Q: What unit cell volume has been measured for K2Mo2H4C4O15 (P21/c, Z = 2, 150 K, diffraction)?
A: 697 Å³.

Task: give the experimental result for TaNO (P21/c, Z = 4, diffraction).
Answer: unit cell volume 128 Å³